half-Heusler SnCoTa (space group F-43m), temperature: 300 by derived from AMSET without the carriers' screening of phonons (r²SCAN's bands fitted to HSE06's, with spin-orbit coupling), and from the phonons' Boltzmann equation (r²SCAN) → p-type zT_max at 900 K with κ_lat extrapolated from 300 K 0.81
Rh7Al3 (space group C2/m) by r²SCAN → 4d orbital population per Rh atom (occupied states) 8.3, occupied Rh 4d band centre relative to EF -2.71 eV, 3p orbital population per Al atom (occupied states) 2.0, occupied Al 3p band centre relative to EF -3.85 eV
scheelite-type BiLiF4(101), 9.6 Å film by SevenNet-0 (machine-learned potential) → surface energy σ 0.56 J/m^2
Ca3AsN (space group Pnma), conduction electrons by r²SCAN + SOC → highest power factor normalised by the relaxation time at 300 K 5.8 ×10¹⁰ W/(m K² s), highest power factor normalised by the relaxation time at 600 K 16 ×10¹⁰ W/(m K² s), highest power factor normalised by the relaxation time at 900 K 29 ×10¹⁰ W/(m K² s)
HgNa3F7 (space group Cm) by HSE → calculated smallest direct band-gap energy Eg,dir 1.16 eV
CuPS3 (space group P42/mnm), at 1 GPa by HSE → calculated VBM–CBM gap 2.36 eV; vs lab value: CuPS3 (P42/mnm) at ambient pressure: band gap = 2.2 eV (298 K, UV-vis diffuse reflectance)
EuNaAs2O7 (space group C2) by r²SCAN → net magnetic moment μ 0.55 μ_B/atom
AlIr5La2B2 (space group P4/mbm) by r²SCAN → absolute value of the nuclear quadrupole coupling constant of aluminum 6.43 MHz, highest nuclear quadrupole resonance frequency of aluminum 1.93 MHz
C6H12N5NaO5 (space group P-1) by r²SCAN+rVV10 → bulk-to-shear modulus ratio 2.98, P-wave velocity VP 4.42 km s⁻¹, S-wave velocity VS 2.13 km s⁻¹, mean sound speed 2.40 km s⁻¹, T_Debye 341 K, minimum lattice thermal conductivity κ_min 1.1 W/mK
Ru5Nb2Ta (space group Pbam) by r²SCAN (remark: metallic, and in good metals electrons carry most of the heat) → bulk-to-shear modulus ratio 2.37, P-wave velocity VP 5.90 km s⁻¹, S-wave velocity VS 3.06 km s⁻¹, mean sound speed 3.43 km s⁻¹, T_Debye 412 K, minimum lattice thermal conductivity κ_min 1.1 W/mK
C8H8O4Zn (space group P-1) by r²SCAN+rVV10 → E_above_hull 151 meV/atom, cohesive energy of the solid 4.95 eV atom⁻¹, density 1.98 g cm⁻³
ordered AgCd0.5Zn1.5GaS4 (space group P1), V_Ag defect, site 1a at 0 0 0 by r²SCAN with HSE06 band edges (remark: further charges may be stable) → zero-phonon energy for electron capture at a centre of charge 0 2.36 eV, reorganization energy for electron capture by the q = 0 defect 0.85 eV, average vibrational quantum for electron capture by a centre of charge 0 16 meV, lower bound on the Huang–Rhys factor S for electron capture in charge state 0 52.9, classical electron capture barrier for charge state 0 0.67 eV, emission maximum assuming radiative electron capture by a center of charge 0 1.51 eV
Al4CoIr2 (space group R-3m) by r²SCAN+rVV10 → V/N 14.2 Å³ per atom
In4As3P (space group P-43m), As vacancy by r²SCAN+rVV10 with HSE06 band edges (remark: further charges may be stable) → ε(-1/+1) − Ev 0.57 eV, Ec − ε(-1/+1) 0.09 eV
antimony pentafluoride(110) (space group C2/c), outermost layer F, subsurface F, F, F and F by r²SCAN+rVV10 → isotropic surface stress f (tensile positive) -0.1 N/m
Ru3Sr8N8 (space group C2/m) by r²SCAN → elastic modulus c11 108 GPa, elastic modulus c12 38.9 GPa, elastic modulus c13 45.6 GPa, elastic modulus c22 147 GPa, elastic modulus c23 41.9 GPa, elastic modulus c33 113 GPa
Zr3Ni4As4 (space group Immm) by r²SCAN → V/N 15.2 Å³ per atom
Pd4Fe4B (space group I4/mmm) by r²SCAN → V/N 13.3 Å³ per atom
Ti2Mn2Ir2ZnAl (space group P-4m2) by r²SCAN (remark: metallic, and in good metals electrons carry most of the heat) → bulk-to-shear modulus ratio 2.81, P-wave velocity VP 4.97 km s⁻¹, S-wave velocity VS 2.44 km s⁻¹, mean sound speed 2.74 km s⁻¹, T_Debye 336 K, minimum lattice thermal conductivity κ_min 0.93 W/mK
InAuNi2 (space group P4/mmm) by WC (remark: without LO-TO splitting) → maximum zone-center phonon frequency (no LO-TO splitting) 237 cm-1
amorphous Si66B25Li9 oxide by r²SCAN+rVV10 (remark: a learned potential made the glass; the cells have voids) → harmonic lattice specific heat CV at 100 K 0.294 J/(g K), harmonic lattice specific heat CV at 150 K 0.450 J/(g K), harmonic lattice specific heat CV at 200 K 0.584 J/(g K), harmonic lattice specific heat CV at 250 K 0.697 J/(g K), harmonic lattice specific heat CV at 300 K 0.794 J/(g K), harmonic lattice specific heat CV at 400 K 0.945 J/(g K)
CaFe2O4-type strontium yttrium oxide by r²SCAN → linear thermal expansion coefficient αa at 300 K 14.9 ppm/K, axial thermal expansivity (1/b)(db/dT) at 300 K 8.3 ppm/K, c-axis CTE at 300 K 7.7 ppm/K; vs lab value: linear thermal expansion coefficient = 10.7 10⁻⁶/K (CaFe2O4 type, orthorhombic, ceramic, 300 to 1773 K, differential dilatometer), linear thermal expansion coefficient = 10.8 10⁻⁶/K (298 to 1273 K)
SbO5P(11-1) (space group C2/c), outermost layer half a plane of Sb, subsurface O by r²SCAN → surface energy σ 1.12 J/m^2
CoFeSbO6 (space group P-31c) by r²SCAN+U → Co spin moment magnitude (with SOC) 1.04 μ_B, Fe spin moment magnitude (with SOC) 4.05 μ_B, total spin magnetic moment with spin-orbit coupling 6.00 μB per formula unit